Calculated properties

[r2SCAN] Si3N4 (silicon nitride) (R-3): volume = 10.3 Å³/atom; vs lab value: Si3N4 (P63/m): volume = 10.39 Å³/atom (200 K, diffraction)
[r2SCAN] In2Ca2O5 (Ima2): volume = 14.2 Å³/atom
[r2SCAN] Y6C2N (C2/m), spin polarisation off: volume = 22.3 Å³/atom
[r²SCAN+D3(BJ)-ATM] V4MoHf (F-43m): volume = 14.9 Å³/atom